Simulation summary

Calculations on CuNiWS4 (P-42c) with r2SCAN meta-GGA yield a density of 4.57 g/cm³ and a cohesive energy of 4.58 eV/atom.
Calculations on rhombohedral F₆RuV (R-3) with r2SCAN+rVV10 yield a density of 4.65 g/cm³, an energy above competing phases of 7 meV/atom and a cohesive energy of 4.70 eV/atom.
Calculations on hexagonal Ni₂Re (P6₃/mmc) with r2SCAN meta-GGA yield a calculated band gap of 0.00 eV.
Calculations on a sheet of GeBiInTe4 (R3m) (1 layer) with rVV10 yield a cleavage energy of 0.43 J/m2.
With r2SCAN meta-GGA, we obtain for tetragonal Mo₂N (P4₂/mnm) a volume of 12.4 Å³/atom. Measurements on Mo2N (I41/amd) find a volume of 11.76 Å³/atom (diffraction).
With r2SCAN meta-GGA, we obtain for ThNi2P2 (P4/nmm) a volume of 15.1 Å³/atom.
Calculations on SrS (Fm-3m) (on the lattice of CaS) with GW (G0W0 from PBEsol) yield a calculated smallest direct gap of 3.689 eV. When unstrained SrS (NaCl type, Fm-3m) is measured, the smallest direct gap is 4.83 eV (single crystal, 2 K, direct gap at X point).
Calculations on hexagonal NaSbZn (P6₃mc) with r2SCAN+rVV10 yield a net magnetic moment of 0.00 μB/atom.
Calculations on SrCaMn2O4 (R-3m) with r2SCAN+U yield a largest atomic moment of 4.33 μB, a magnetisation of 0.00 T and a lead of parallel spins over the best other order of -5 meV per magnetic atom.
With GGA-PBEsol, we obtain for wurtzite MgSe a density of 3.280 g/cm³, a mean distance to the nearest neighbour of 2.569 Å, a lattice constant a of 4.219 Å, a lattice constant c of 6.782 Å and a mean distance from the Se site to its 4 nearest neighbours of 2.571 Å. As measured, it has a = 4.145, c = 6.723 Å (hexagonal). As measured, MgSe (rock salt, Fm-3m) has a density of 4.2 g/cm³.
Calculations on trigonal BiGdO₃ (P3m1) with r2SCAN meta-GGA yield a calculated least direct gap of 3.15 eV. In experiments on BiGdO3 (fluorite-type cubic, Fm-3m), the band gap is 2.25 eV (powder, UV-Vis diffuse reflectance).
With r2SCAN+U, we obtain for LiCrF4 (P21/c) a density of 3.54 g/cm³ and an energy above competing phases of 1 meV/atom.
Calculations on orthorhombic MgO₂Zn (Pmc2₁) with PBE0 yield a calculated band gap of 4.42 eV. Experiment gives Mg0.5Zn0.5O (alloy) a band gap of 4.5 eV (film).
Calculations on monoclinic CMoN₂Th (Cc) with r2SCAN meta-GGA yield a volume of 13.5 Å³/atom.
With r2SCAN meta-GGA, we obtain for hcp Ir (P63/mmc) (remark: doubtful) a mean Fermi velocity of 5.389 10⁵ m/s.
Calculations on rhombohedral Ni₃Sn (R-3m) with DFT-LDA (remark: doubtful: it includes the strain energy of another functional's geometry) yield a formation energy of 0.39 eV/atom. When Ni3Sn (P63/mmc) is measured, the formation enthalpy is -93.8 kJ/mol.